First-principles data

MgNi3Sc4 (Im-3m, no. 229) | DFT-HSE06 | volume per atom 17.1 A^3/atom
ZnTiO3 (P-1, no. 2) | DFT-r2SCAN | hole mass along an axis tilted 9° from [110] 2.6 mₑ | hole mass along an axis tilted 17° from [01−1] 4.4 mₑ | hole mass along an axis tilted 25° from [10−1] 6.9 mₑ
Y3SbO7 (P-1, no. 2) | r2SCAN+SOC | r2SCAN gap with SOC 4.03 eV
SrZrB2S6 (R-3, no. 148) | DFT-r2SCAN | rigidity modulus 20 GPa | elastic modulus (E) 54 GPa
V3OI7 (P3m1, no. 156) | r2SCAN+U+rVV10 | energy above hull (E_hull) 123 meV per atom | ρ 5.16 g/cm³ | formation energy per atom including spin-orbit coupling -0.745 eV per atom
GdFeON (Pca2_1, no. 29) | DFT-r2SCAN | energy above hull (E_hull) 93 meV per atom | cohesive energy 5.90 eV per atom | ρ 6.89 g/cm³
ordered Sn0.5Si2.5C (Pmm2, no. 25) | GFN1-xTB (tight binding) (remark: doubtful: it relaxed to a cell whose proportions differ from the given one's by over 8%) | volume per atom 14.7 A^3/atom
K2Sn(NH2)6 (R-3, no. 148) | DFT-r2SCAN | slope of Eg versus pressure 162 meV/GPa | calculated change in band gap per unit volumetric strain -1.98 eV | calculated direct-gap volume deformation potential aV -1.98 eV | hydrostatic bulk modulus 12.2 GPa
LiFeC2O6 (R-3) | DFT-HSE06 (remark: not the ground state; doubtful: it includes the strain energy of another functional's geometry) | formation energy per atom -1.67 eV per atom
Ag2SO4 (111) [Fddd] covered by KI (100) [Fm-3m] | r2SCAN+rVV10 with HSE06 band edges | VBO (film relative to the substrate) 0.29 eV | CBO (film relative to the substrate) 1.84 eV
L12 TiIr3 (Pm-3m, no. 221), at p = 5 GPa | vdW-DF2 | minimum optical phonon frequency ω_min at the Γ point (imaginary modes negative) 107.4 cm-1
ZnGaSn2 (R3m, no. 160) | DFT-r2SCAN | average Zn Bader charge 0.00 e | average Ga Bader charge -0.05 e | average Sn Bader charge 0.02 e
Ba4As2BrCl (P2/m, no. 10) | r2SCAN+rVV10 | energy above hull (E_hull) 3 meV per atom | cohesive energy 4.19 eV per atom | ρ 4.57 g/cm³
K3AsS4 (Pnma, no. 62) | r2SCAN+rVV10 shifted to the HSE06 gap | long-wavelength refractive index 1.98 | optical dielectric constant 3.93 | RI at 589 nm 2.06 | birefringence in the long-wavelength limit 0.034 | refractive-index anisotropy at 589 nm 0.047 | Vd 17
W2C (101) [Pbcn]/HfO2 (101) [P4_2/nmc] | r2SCAN+rVV10 with HSE06 band edges (remark: this method failed a lab check: a barrier's change between two metals on one substrate) | n-type barrier height 1.97 eV | p-type barrier height 4.34 eV
non-crystalline Hf–La–O (21.4 at.% Hf, 14.3 at.% La and 64.3 at.% O) | r2SCAN+rVV10 (remark: a learned potential made the glass; this method failed its lab check; its conductivities tend to be low) | 600 K thermal conductivity by the Allen-Feldman (AF) method 0.859 W/mK
YAg2In (P6_3/mmc, no. 194) | DFT-r2SCAN | ε2 at 0.5 eV excluding the intraband (Drude) term 76 | ε2 at 0.75 eV excluding the intraband (Drude) term 31 | ε2 at 1 eV excluding the intraband (Drude) term 20 | ε2 at 1.25 eV excluding the intraband (Drude) term 16 | ε2 at 1.5 eV excluding the intraband (Drude) term 9.8 | ε2 at 2 eV excluding the intraband (Drude) term 14
HfTiMnRh (F-43m, no. 216) | DFT-r2SCAN | ε2 at 3 eV excluding the intraband (Drude) term 22 | ε2 at 5 eV excluding the intraband (Drude) term 18
ScRu6P4 (P-6m2, no. 187) | DFT (LDA) | DOS within ~0.4 eV of EF 0.482 states/eV per atom
Si0.5Ge1.5ON2 (Cmc21), random alloy | DFT-HSE06 | calculated Eg (with SOC) 4.88 eV
SrI2 (P6_3/mmc, no. 194) | SCAN | formation energy per atom -1.86 eV per atom; vs lab value: SrI2 (Pbca): formation enthalpy -566.7 kJ/mol (298 K)
NdAgAs2 (Pnma, no. 62) | DFT-r2SCAN | lightness in the CIE L*a*b* color space 74 | CIELAB a* 0.00 | CIELAB b* (+ yellow, − blue) -1 | chroma (C*ab) 1
Nb4AlSiC2 (P-6m2, no. 187) | DFT-PBEsol | bulk modulus B 198 GPa
BaSr2Np3N8 (R3m, no. 160) | DFT-HSE06 | calculated energy gap 1.92 eV
Y2Ni4CuAs3 (P-4m2, no. 115) | DFT-r2SCAN (remark: metallic, and in good metals electrons carry most of the heat) | bulk modulus divided by modulus of rigidity 2.83 | speed of sound (longitudinal) 5.22 km/s | sound velocity vT (shear mode) 2.56 km/s | average speed of sound 2.87 km/s | Debye temperature 344 K | amorphous limit of the lattice thermal conductivity 0.93 W/mK
Rb6CaI8 (R-3, no. 148) | r2SCAN+rVV10 shifted to the HSE06 gap | long-wavelength refractive index 1.76 | optical dielectric constant 3.11 | RI at 589 nm 1.80 | birefringence in the long-wavelength limit 0.003 | refractive-index anisotropy at 589 nm 0.003 | Vd 26
Sn2SbSe6 (C2/m) | r2SCAN+rVV10 | Sn-site Vzz 0.93 ×10²¹ V/m² | ηQ(Sn) 0.14 | Sb-site Vzz -1.46 ×10²¹ V/m² | ηQ(Sb) 0.72 | absolute value of the nuclear quadrupole coupling constant of antimony 19.1 MHz | highest ν_NQR(Sb) 5.29 MHz
cubic ZrP | DFT-r2SCAN | volume per atom 18.5 A^3/atom; vs lab value: volume 18.30 Å³/atom (diffraction)
Na3Mg2BiO6 (C2/m, no. 12), neutral interstitial lithium, 36-atom host supercell, chemical potentials taken from the elemental phases | DFT-PBEsol | E_f -0.12 eV
double perovskite Cs2NaFeCl6 | rev-vdW-DF2 (remark: in its own antiferromagnetic order) | magnetic moment per atom 0.00 μB per atom
CaZrO3 (Pnma, no. 62) | DFT-r2SCAN | average Bader volume of Ca 11.2 Å³ | average Bader volume of Zr 10.0 Å³ | average Bader volume of O 13.0 Å³
SrBiCoSbO6 (R3) | r2SCAN+U | volume per atom 13.0 A^3/atom